Ba2Cu4Sn3Bi (space group P-4m2), -1% equibiaxial strain in (100) | r2SCAN | unit-cell parameter c: 10.77 Å | ρ: 7.623 g cm⁻³ | avg. NN distance rNN: 2.837 Å | minimum first-shell coordination distance d_min of Ba: 3.461 Å | longest Ba–X distance (X = first-shell neighbor): 3.837 Å | strain component in the direction normal to (100): 0.934 %
AsS (space group P212121) | r2SCAN+SOC | valence-band spin splitting Δv: 16 meV | conduction-band spin splitting: 25 meV
Au2CdSiSe2Te2 (space group Fmm2) | PET-MAD-S 1.6+D3(BJ) (machine-learned potential) | volume per atom: 27.4 Å^3/atom
W3SbO12(NO2) (space group R-3m) | r2SCAN+U | heat of formation: -1.66 eV atom⁻¹
Pb2Cd2S3Te (space group Pm), uniaxial strain ∥ [010]: +3% | PBEsol | volume per atom: 29.6 Å^3/atom
La2Au4InGe3 (space group P-4m2) | r2SCAN | plasma frequency ωp: 4.22 eV | square root of the mean-square Fermi velocity: 6.17 ×10⁵ m/s | resistivity–mean free path product (ρλ): 18.8 ×10⁻¹⁶ Ω m² | lowest plasma frequency ωp: 3.33 eV | max. plasma freq.: 4.60 eV | resistivity scaling figure of merit ρλ for the best axis: 15.8 ×10⁻¹⁶ Ω m²
V2Pd8Sn (space group C2/m) | r2SCAN | Fermi-level density of states g(EF) in the presence of SOC: 0.74 per eV per atom
Na2Y2NpS6 (space group C2/m) | r2SCAN+rVV10 | mh* (∥ a): 5.0 m_0 | mh* (∥ b): 22 m_0
BiCoMn2O6 (space group Pmc2_1) | r2SCAN+U+rVV10 | ρ: 7.17 g cm⁻³ | ΔE vs. competing phases: 37 meV/atom | DOS(EF): 0.11 per eV per atom
Ba2AgZn2 (space group C2/m) | r2SCAN | unscreened intraband plasma energy: 2.68 eV | smallest principal value of unscreened ħω_p: 2.19 eV | lowest bulk plasmon energy: 7.41 eV | −ε1/ε2 at 633 nm: 1.1 | solar absorptance αs (opaque): 34 % | daylight transmittance of a 10 nm film: 45 %
MgMn4S8 (space group F-43m) | r2SCAN | average Bader volume of Mg: 6.2 Å^3 | average Bader volume of Mn: 9.6 Å^3 | average Bader volume of S: 25.9 Å^3
CaPdTeO6 (space group P-31c), CB electrons | HSE06+SOC | thermopower at 900 K for a doping level of 1e+18 cm⁻³: -842 uV/K | thermopower at 900 K for a doping level of 1e+19 cm⁻³: -644 uV/K | thermopower at 900 K for a doping level of 1e+20 cm⁻³: -445 uV/K | thermopower at 900 K for a doping level of 1e+21 cm⁻³: -244 uV/K
AgCoO2 (space group P63/mmc) | r2SCAN+U shifted to the HSE06 gap | absorption threshold for vertical transitions at α = 1 μm⁻¹: 3.52 eV | calculated absorption onset energy minus bandgap: 0.78 eV | absorption threshold for vertical transitions at α = 10 μm⁻¹: 3.65 eV | direct-transition absorption coefficient α(589 nm): 0.00 per μm | ideal solar conversion efficiency of a 0.5 micron thick PV cell without phonon-assisted absorption: 0.9 %
Ba3Sc4O9 (space group R-3m), site: Ba2 | an estimate of Ce³⁺'s light (PBEsol ΔSCF and a learned potential's force constants, scaled to measurement) | estimated Ce³⁺ 5d→4f emission energy: 2.47 eV
TiSn3Sb5 (space group P-62m) | r2SCAN+rVV10 | net magnetization: 0.00 μB per atom
LaAg2In2 (space group I4/mmm) | r2SCAN | C11: 93.9 GPa | C12: 47.9 GPa | C13: 65.5 GPa | C33: 96.7 GPa | C44: 30.2 GPa | C66: 25.1 GPa